Computed values

1. β-CuPd: DFT (PBEsol) average volume per atom 13.0 Å^3/atom [experimental value: volume = 13.34 Å³/atom (diffraction)]
2. rock-salt NbC (Fm-3m), +1.2% uniaxial strain along [110]: DFT (r2SCAN) average volume per atom 11.3 Å^3/atom [experimental value: unstrained NbC (Fm-3m): volume = 11.16 Å³/atom (diffraction)]
3. orthorhombic ScZr (Pmma): PET-OMAD thermal pressure coefficient at 300 K from a machine-learning potential 1.39 MPa/K
4. cubic Li3Sb, +1.6% uniaxial deformation along [110]: DFT (PBE) average volume per atom 17.8 Å^3/atom [experimental value: unstrained Li3Sb (Fm-3m): volume = 17.75 Å³/atom (diffraction)]
5. Na2PbO(OH)2 (P4/nmm): r2SCAN+rVV10 average volume per atom 12.8 Å^3/atom
6. hexagonal Ba2CuSbTe (P63/mmc): DFT (r2SCAN) formation energy -1.33 eV atom⁻¹
7. CdCl2-type Cl2Ni (R-3m), at a (0001) biaxial strain of -4.5%: PBEsol+SOC highest spin moment of any atom 1.429 μB [experimental value: unstrained Cl2Ni (R-3m): ordered moment = 2.11 μB (for Ni)]
8. rock-salt ScS (Fm-3m), +3% biaxial strain in the (111) plane, other dimensions held: DFT (PBEsol) product of resistivity and electron mean free path in the ab plane 9.027 10⁻¹⁶ Ω m², ρ0λ along c 9.003 10⁻¹⁶ Ω m², E(ε) − E(0) 22.23 meV/atom, mean in-plane stress (negative in compression) 6.454 GPa
9. fluorite-type H2Lu: DFT (PBEsol) a-axis lattice constant 4.963 Å, volumetric mass density 9.617 g/cm^3, mean nearest-neighbour (NN) spacing 2.149 Å, shortest Lu–X distance (X in the first shell) 2.149 Å, distance from lutetium to the furthest atom in its first coordination sphere 2.149 Å [experimental value: a = 5.036 Å (face-centred cubic (fluorite type), powder, X-ray diffraction refinement), density = 9.22 g/cm³ (fluorite)]
10. BaNd2PtO5 (P4/mbm): DFT (PBE) average volume per atom 15.5 Å^3/atom [experimental value: BaNd2PtO5 (P-4b2): volume = 15.00 Å³/atom (diffraction)]
11. triclinic Na2Ni2O5Ti (P-1): r2SCAN+U net magnetization 0.00 μ_B/atom
12. monoclinic CeF6Sr (P21/m), non-spin-polarized: DFT (r2SCAN) volumetric mass density 5.13 g/cm^3, atomisation energy per atom 5.50 eV atom⁻¹
13. cubic Co2GaW (Fm-3m): DFT (r2SCAN) maximum on-site magnetic moment 1.36 μB, magnetization 0.69 T, unsigned degree of spin polarisation at EF 91 %, energy of the lowest non-ferromagnetic order relative to the ferromagnetic state 93 meV per magnetic atom
14. orthorhombic BGdO3 (Pnma): r2SCAN+rVV10 (remark: the magnetic order is undecided) maximum on-site magnetic moment 6.87 μB, magnetization 0.00 T, energy of the lowest non-ferromagnetic order relative to the ferromagnetic state 0.0 meV per magnetic atom [experimental value: BGdO3 (C2/c): saturation moment per atom = 1.32 μB (powder, 2 K, magnetisation saturated in 9 T)]
15. trigonal Li2Ni3Si (P-3m1): DFT (PBE) computed bandgap 0.00 eV
16. cubic AlIrSi (F-43m), wavelength: 633, thickness: 10: DFT (PBEsol) ⟨σ_abs⟩/V over the 400–700 nm band for a small sphere in H₂O 26.9 μm² per μm³, ⟨σ_abs⟩/V over the 700–1350 nm band for a small sphere in H₂O 3.6 μm² per μm³, average interband ε2 from 800 to 2500 nm 18.3
17. hexagonal KMo3Se3 (P63/m): r2SCAN+rVV10 net magnetization 0.00 μ_B/atom
18. monoclinic AsIS (P21/c): r2SCAN+rVV10 average volume per atom 29.1 Å^3/atom
19. AuGa2 (Fm-3m): DFT (r2SCAN) average volume per atom 18.9 Å^3/atom [experimental value: volume = 18.57 Å³/atom (diffraction)]
20. trigonal KScTe4Zn2 (P-3m1): DFT (r2SCAN) volumetric mass density 4.89 g/cm^3, signed distance to the hull of all other phases (positive above) 33 meV/atom, atomisation energy per atom 3.11 eV atom⁻¹
21. chalcopyrite GaLiTe2: DFT (r2SCAN) bulk modulus B 30 GPa
22. AgCuSn (F-43m): DFT (PBE) average volume per atom 19.8 Å^3/atom
23. Mg2Cu (Fddd): DFT (r2SCAN) net magnetization 0.00 μ_B/atom
24. tetragonal BiFSe2Sr (P4/nmm): r2SCAN+rVV10 formation energy -1.98 eV atom⁻¹
25. hexagonal AgO2Sc (P63/mmc): PET-OMAD-S (machine-learned potential) elastic constant C44 2.37 GPa, Poisson's ratio (Voigt–Reuss–Hill average) 0.407
26. orthorhombic KLiO3Ti (Cmcm): DFT (r2SCAN) conduction-band effective mass 2.15 m_e
27. KBiS2 (R-3m): PET-MAD-S 1.6 (machine-learned potential) directionally averaged lattice thermal conductivity κL at 300 K 1.819 W/mK, phonon thermal conductivity perpendicular to the c-axis at 300 K 2.069 W/mK, κL,c(300 K) 1.319 W/mK, κl,avg (300 K, no isotope scattering) 1.821 W/mK
28. alumotantite (AlO4Ta): DFT (r2SCAN) formation energy -3.21 eV atom⁻¹
29. trigonal Ag3KS2 (P-3m1): hybrid DFT (HSE06) formation energy -0.48 eV atom⁻¹
30. triclinic BrMoTe4 (P-1): rev-vdW-DF2 average volume per atom 30.2 Å^3/atom
31. polar orthorhombic O2Zr: DD-r2SCANH with spin-orbit coupling computed bandgap 6.17 eV [experimental value: O2Zr (phase not stated): band gap = 6.0 eV (298 K)]
32. NaFe2F6 (Cmmm): r2SCAN+U volumetric mass density 3.68 g/cm^3, signed distance to the hull of all other phases (positive above) 16 meV/atom